DFT results

compound  symmetry  system  functional  remark  result  experiment
ThNb3O6  P6322, no. 182  -  r2SCAN  -  theoretical energy band gap 0.00 eV  -
wolframite-type GaTaO4  -  +1% biaxial strain in the (010) plane  PET-OMAD-S (machine-learned potential)  -  ΔE vs. the undeformed cell 2.263 meV per atom; average in-plane stress (tensile positive) 3.389 GPa  -
Sn2SeS3  Cm, no. 8  -  HSE06+SOC  -  undoped electrical conductivity over relaxation time at 900 K 0.00029 ×10¹⁸ per Ω m s  -
W2O2(PO4)(P2O7)  P-1, no. 2  -  HSE06  -  theoretical minimum direct band gap 0.95 eV  -
MoGeO2  C2/m, no. 12  -  r²SCAN+rVV10  -  V/N 11.6 A^3/atom  -
TiN(001) on BaO(110) (rock salt structure)  -  -  r²SCAN+rVV10  this method failed a lab check: a work of adhesion's change between two substrates  interfacial work of separation 1.14 J/m^2; Wad (capped at 2γ_metal) 1.14 J/m^2; equilibrium contact angle 111 degrees  -
GeAsS  Pnna, no. 52  point defect F_S  r²SCAN+rVV10 with HSE06 band edges  further charges may be stable  spectral width of the emission at T = 300 K (h⁺ capture, initial q = -1) 0.44 eV  -
InGeSiAs  Pmn21  -  r2SCAN  -  electronic contribution to the dielectric constant 13.26  -
C18H10F3NO6S4  P-1, no. 2  at 3 GPa  rVV10  -  V/N 10.0 A^3/atom  C18H10F3NO6S4 (P-1) at ambient pressure: volume 11.74 Å³/atom (300 K, diffraction)
Ca2Cu3AuSn4  P-4m2  -  r2SCAN  -  spectral extent of optical hyperbolicity 0.00 eV; average interband ε₂ between 800 and 2500 nm 28  -
Tl2NpO4  I4/mmm, no. 139  -  r²SCAN+U  -  distance to the convex hull 0.0 meV per atom; density 9.01 g cm⁻³  -
TiGeO4  Cmmm, no. 65  -  HSE06  -  theoretical energy band gap 2.90 eV  -
Rb2LiTiBr6  C2/m  -  r²SCAN+U+rVV10 shifted to the HSE06 gap  -  n(589 nm) at 28° from the a axis 1.88; RI at 589 nm (along b) 1.90; refractive index n for 589 nm light polarised at 25° to the c axis 1.93  -
InGaZnO4  P2/m, no. 10  Li_Zn–Si_Ga center, an ordered alloy  HSE06  -  defect magnetic moment μ in the q = +1 state 1 μ_B; defect magnetic moment μ in the q = 0 state 0 μ_B  -
YNi2PaO6  P21/c, no. 14  -  r²SCAN+U  -  Néel transition temperature 19 K; T_ord (mean field) 32 K; Curie–Weiss θ 23 K; magnon bandwidth W 15 meV; highest magnon speed 1.2 km/s; minimum spin-wave velocity 0.67 km/s  -
CaPt4Ga2  P42/mnm, no. 136  -  PBEsol  -  formation enthalpy -0.76 eV atom⁻¹  -